First-principles data

According to PBEsol, rock-salt aluminum nitride (+1.5% uniaxial strain along [001], other dimensions held) has a calculated minimum direct band gap of 5.381 eV. In experiments on AlN (F-43m), the smallest direct gap is 5.93 eV (film, spectroscopic ellipsometry).

At the HISS+SOC level, the (101̄1) surface of radium calcium antimonide RaCa₂Sb₂ [P3̄m1, no. 164] (11.9 Å film) shows a calculated minimum direct band gap of 2.051 eV.

At the HSE06 level, the (112̄0) surface of strontium nitride hydride [R3̄m, no. 166] (13.2 Å film) shows a calculated minimum direct band gap of 1.626 eV.

At the HSE06 level, magnesium selenide [R3m, no. 160] shows a calculated minimum direct band gap of 3.633 eV. Measurements on MgSe (zincblende, F-43m) find a band gap of 4.0 eV.

At the optPBE-vdW level, Bi₃SbS₃ [P2₁/m, no. 11] shows a calculated minimum direct band gap of 0.779 eV.

At the evGW0@r2SCAN level, Bi3SbSe2Te4 [Pm] (+1% biaxial strain in the (010) plane) shows a calculated minimum direct band gap of 0.635 eV.

According to LDA, B₂PAs [P3m1, no. 156] (+2.4% biaxial strain in the (0001) plane, other dimensions held) has a calculated minimum direct band gap of 2.004 eV.

At the r2SCAN+D3(BJ) level, InGa3Te3S [P3m1] (-1% biaxial strain in the (0001) plane) shows a calculated minimum direct band gap of 1.124 eV.

At the r2SCAN+D4 level, C₅H₁₀N₁₀S₂ [P1̄, no. 2] shows a calculated minimum direct band gap of 1.367 eV.

At the r2SCAN level, BaSiN₂ [I4̄2d, no. 122] (+2.4% biaxial strain in the (110) plane, other dimensions held) shows a calculated minimum direct band gap of 2.895 eV. As measured, unstrained BaSiN2 (Cmce) has a band gap of 4.1 eV (powder, diffuse reflectance).

At the HSE06 level, ScGaN2 [P4/nmm] shows a calculated minimum direct band gap of 1.494 eV.

At the r2SCAN level, the gold thallium iodide AuTlI₄ [C2/m, no. 12] shows a calculated minimum direct band gap of 0.788 eV.

According to LDA, AgGaTe₂O₈ [C2/m, no. 12] (on the lattice of AgInTe2O8) (remark: doubtful: the gap is so narrow that the bands may be crossed or inverted) has a calculated minimum direct band gap of 0.269 eV.

According to SOGGA11, the strontium vanadium palladium oxide SrV₂PdO₈ [P3̄, no. 147] has a calculated minimum direct band gap of 1.997 eV.

According to GW (G0W0 from PBEsol), PbClBr [Pnma, no. 62] has a calculated minimum direct band gap of 4.418 eV.

According to B3LYP+SOC, the copper mercury oxide Cu₂HgO₄ [I4₁/amd, no. 141] (on the lattice of Cu2ZnO4) has a calculated minimum direct band gap of 2.467 eV.

At the DSH level, the gallium aluminum nitride Ga₅AlN₆ [Pmm2, no. 25] shows a calculated minimum direct band gap of 3.756 eV.

According to r2SCAN+rVV10, MgHg3Se4 [P-43m] has a calculated minimum direct band gap of 0.275 eV.

At the HSE06 level, Mg2Zn2SnGeO8 [C2/m] shows a calculated minimum direct band gap of 4.088 eV.

According to LDA, Si13C [I-4m2] (on the lattice of Ge13C) (remark: doubtful: the gap is so narrow that the bands may be crossed or inverted) has a calculated minimum direct band gap of 0.086 eV.

According to SCAN+rVV10, lanthanum copper oxysulfide [P4/nmm, no. 129] (on the lattice of LaCuOSe) has a calculated minimum direct band gap of 1.863 eV. In experiments on unstrained LaCuOS (ZrCuSiAs type, P4/nmm), the band gap is 3.1 eV.

At the HSE06 level, the barium aluminum titanium oxide BaAl₂TiO₆ [P2₁/c, no. 14] (at 2.5 GPa) shows a calculated minimum direct band gap of 4.752 eV.

At the HSE06+D3(BJ) level, ordered Ge₀.₅Si₀.₅C [P6̄m2, no. 187] (+1.5% uniaxial strain along [1-100]) shows a calculated minimum direct band gap of 2.385 eV.

At the DD-r2SCANH+SOC level, GaAl3BAs5 [R3m] (-1.5% biaxial strain in the (0001) plane) shows a calculated minimum direct band gap of 1.002 eV.